DFT results

Q: What does r2SCAN+rVV10 give for C$_{8}$H$_{11}$N$_{4}$NaO$_{8}$ (space group P-1, no. 2)?
A: The mean Na Bader volume is 8.3 Å3, the mean C Bader volume is 6.3 Å3, the mean O Bader volume is 17.9 Å3, the mean N Bader volume is 12.8 Å3 and the mean H Bader volume is 3.1 Å3.

Task: estimate the hybrid DFT (HSE06) result for 36H-SiC (space group P3m1, no. 156) (-2.25% equibiaxial strain in (0001)).
Answer: volume 9.9 Å^3/atom
When unstrained SiC (P3m1) is measured, the volume is 10.33 Å³/atom (diffraction).